Calculated properties

According to HSE06, holes trapped by the film itself in amorphous In40O60 (mean over sites) (remark: this method missed its lab check; a learned potential made the glass; only 1 of 6 sites gave a value) has a vertical level above valence band (charge +1 to +2) of -0.46 eV and a vertical level below conduction band (charge +1 to +2) of 2.66 eV.
According to r2SCAN, the IrY2 (2 1 1) surface (space group Fm-3m) has a work function of 2.9 eV.
According to Meep, on r²SCAN+U, V2Nb7O10 (space group P4/mmm) (gap: HSE06, wavelength: 443, period: 100, width: 30, height: 150) has a wire grid's extinction ratio at 443 nm of 17.6 dB and a wire grid's transmittance at 443 nm of 74 %.
At the r²SCAN shifted to the HSE06 gap level, Li4NdHo3Se8 (space group R-3m) (remark: 4f levels left out) shows a computed onset above band gap of 1.05 eV, an onset of direct absorption at 10 per μm of 3.44 eV, a direct absorption at 589 nm of 0.00 per μm and an efficiency of an ideal solar cell 0.5 μm thick by direct absorption of 3.1 %.
According to r²SCAN with HSE06 band edges, a Nb-on-Mo substitution in MoTmO4F (space group C2/m) (remark: further charges may be stable) has a unpaired electrons (charge 0) of 1 and a unpaired electrons (charge -1) of 0.00.
According to r2SCAN, arsenopyrite-type RuSbTe has an electron mass (at 7° from a) of 1.8 m_e, an electron mass (along b) of 2.5 m_e and an electron mass (at 7° from the normal to the ab plane) of 2.6 m_e.
In experiments on Na2ZnSiO4 (Pc), the volume is 12.51 Å³/atom (diffraction). At the r2SCAN level, sodium zinc orthosilicate (Na2ZnSiO4) (space group Pna21) shows a volume of 13 Å³ per atom.
At the r2SCAN level, Sr3W on amorphous HfO2 (remark: a learned potential made the glass) shows a work function of the parted electrode of 2.589 eV.
According to PBEsol, RbKInSb (space group P-6m2) has an energy of formation of -0.2 eV per atom.
At the r²SCAN+rVV10 level, NbSbF10 (space group P-1) shows a rms displacement at 298 K (Nb, a) of 0.116 Å, a rms displacement at 298 K (Nb, b) of 0.132 Å, a rms displacement at 298 K (Nb, c) of 0.142 Å, a rms displacement at 298 K (Sb, a) of 0.118 Å, a rms displacement at 298 K (Sb, b) of 0.129 Å and a rms displacement at 298 K (Sb, c) of 0.139 Å.
At the r²SCAN+U level, CrAl2F9 (space group P-3m1) shows an energy above hull of 25 meV/atom and a density of 3.11 g/cm³.
At the PBEsol level, PbAgLa2 (space group Fm-3m) shows a volume of 29 Å³ per atom.